hexagonal ZrO, hole carriers / r2SCAN + spin-orbit coupling (remark: The undoped crystal's own electrons and holes change the coefficient by 10 μV/K or more up to 10²⁰ per cm³ at 300 K, up to 10²¹ at 600 K and up to 10²¹ at 900 K, and the second set's often at heavier doping and lower temperature too. Those values hang on the overlap, and on giving electrons and holes the same relaxation time. r2SCAN can close a real gap. HSE06 gives these bands no gap) / maximum S²σ/τ at room temperature: 2.1 ×10¹⁰ W/(m K² s) / maximum S²σ/τ at 600 K: 7.8 ×10¹⁰ W/(m K² s) / maximum S²σ/τ at 900 K: 16 ×10¹⁰ W/(m K² s)
SrB2S4 in P21/c, H_i defect / DD-RSH-CAM / trap level Et − Ev (+/-): 1.89 eV / trap depth Ec − Et (+/-): 2.60 eV
C15H18N4O2 in P-1 / r2SCAN + spin-orbit coupling / energy separation of the spin-split valence bands: 0.00 meV / k-linear spin-splitting coefficient of the valence band: 0.00 eV Å / conduction-band spin splitting: 0.00 meV / CB spin-splitting coefficient α: 0.00 eV Å
Sr3Ga2P4 in C2/c / r2SCAN+rVV10 / B0: 56 GPa
Sr3Pd2Sn4 in C2/m / DFT (r2SCAN) / Bader partial charge averaged over Sr sites: 1.36 e / Bader partial charge averaged over Pd sites: -1.01 e / Bader partial charge averaged over Sn sites: -0.51 e
kesterite-type Ag2ZnGeSe4 / HSE06 + spin-orbit coupling / Seebeck coefficient α at 900 K without doping: -492 μV K⁻¹
AlPO4 in P21, electrons / r2SCAN + spin-orbit coupling / Seebeck coefficient at 900 K and a carrier concentration of 1e+18 cm⁻³: -563 μV K⁻¹ / Seebeck coefficient at 900 K and a carrier concentration of 1e+19 cm⁻³: -366 μV K⁻¹ / Seebeck coefficient at 900 K and a carrier concentration of 1e+20 cm⁻³: -179 μV K⁻¹
SrAu6In4 in P-6 / DFT (r2SCAN) / volume-normalized absorption cross section of a small nanosphere in water (400–700 nm): 20 μm²/μm³ / volume-normalized absorption cross section of a small nanosphere in water (700–1350 nm): 2.8 μm²/μm³
Y5C in R-3m, on the lattice of La5C / r2SCAN+D3(BJ) / DOS within ~0.2 eV of EF: 1.311 states/eV per atom
SrZn2Sb2 in P-3m1 / hybrid DFT (HSE06) / theoretical E_gap: 0.4 eV [observed: band gap = 0.27 eV (polycrystal, thermal gap from the Seebeck maximum)]
Fr6Co2O5 in Cm / r2SCAN+U+rVV10 / energy above the hull (EAH): 9 meV/atom / D_calc: 7.39 g/cm^3 / formation energy per atom including spin-orbit coupling: -1.250 eV/atom
β-Si3N4, Cr_i defect / hybrid DFT (HSE06) (remark: further charges may be stable) / zero-phonon line energy E_ZPL for capture of an electron by the defect with charge +2: 3.90 eV / mean energy of the phonons coupled to electron capture by a center of charge +2: 78 meV / vertical emission energy for radiative electron capture by the +2 state: 3.06 eV
ZrAu9 in C2/m / DFT (r2SCAN) / CIELAB lightness L*: 81 / colour parameter a*: 1 / CIELAB b*: 1 / colour coordinate C* (CIELAB): 2
TaCr4Al in F-43m / DFT (r2SCAN) / number of electrons in occupied 5d states per Ta atom: 4.1 / Ta 5d-band center vs. EF (occupied states): -2.10 eV / number of electrons in occupied 3d states per Cr atom: 5.2 / Cr 3d-band center vs. EF (occupied states): -1.99 eV / number of electrons in occupied 3p states per Al atom: 2.3 / Al 3p-band center vs. EF (occupied states): -3.37 eV
NbSiAs in P4/nmm / HSE06 + spin-orbit coupling / undoped conductivity σ divided by scattering time τ at room temperature: 84 ×10¹⁸ per Ω m s / undoped conductivity σ divided by scattering time τ at 600 K: 95 ×10¹⁸ per Ω m s / undoped conductivity σ divided by scattering time τ at 900 K: 110 ×10¹⁸ per Ω m s
YbYAl6(BO3)8 in R32 / DFT (r2SCAN) / theoretical E_gap with SO coupling: 0.52 eV
Nb8Fe2PdSb4 in C2, Hf_Nb defect, 1 in 16 / DFT (r2SCAN) / lattice constant a: 11.65 Å / unit-cell parameter b: 10.55 Å / unit-cell parameter c: 4.942 Å / average of the 2 shortest interatomic distances from the doping site: 2.651 Å / relative change in mean atomic volume: 0.702 %
C6H4O2NCl in P-1 / r2SCAN+rVV10 / energy above the hull (EAH): 287 meV/atom / cohesive energy: 5.13 eV/atom / D_calc: 1.76 g/cm^3
bixbyite In2O3, hole carriers / r2SCAN + spin-orbit coupling (remark: The holes are so heavy that they may hop rather than move in bands, which the calculation assumes) / Seebeck coefficient at 900 K and a carrier concentration of 1e+18 cm⁻³: 883 μV K⁻¹ / Seebeck coefficient at 900 K and a carrier concentration of 1e+19 cm⁻³: 689 μV K⁻¹ / Seebeck coefficient at 900 K and a carrier concentration of 1e+20 cm⁻³: 490 μV K⁻¹ / Seebeck coefficient at 900 K and a carrier concentration of 1e+21 cm⁻³: 291 μV K⁻¹
NiSi in C2/m, on the lattice of NiGe / hybrid DFT (HSE06) / DOS within ~0.2 eV of EF: 0.243 states/eV per atom
CaY3Sb4 in P2/c / r2SCAN+rVV10 / mean atomic volume: 30 Å3/atom
high cristobalite (SiO2) / DFT (r2SCAN) / stiffness coefficient c11: 199 GPa / stiffness coefficient c12: 137 GPa / stiffness coefficient c44: 86.6 GPa
marcasite-type OsSb2, element: Sb / r2SCAN+rVV10, harmonic / one-dimensional root-mean-square displacement of antimony at 298 K from dispersion-corrected r2SCAN: 0.061 Å
h-BN in P63/mmc, interstitial N / DD-RSH-CAM / zero-phonon line energy E_ZPL for capture of an electron by the defect with charge 0: 3.75 eV / lattice relaxation energy for electron capture by the 0 charge state: 1.37 eV / vertical emission energy for radiative electron capture by the 0 state: 2.38 eV / spectral width of the emission at room temperature (e⁻ capture, initial q = 0): 0.84 eV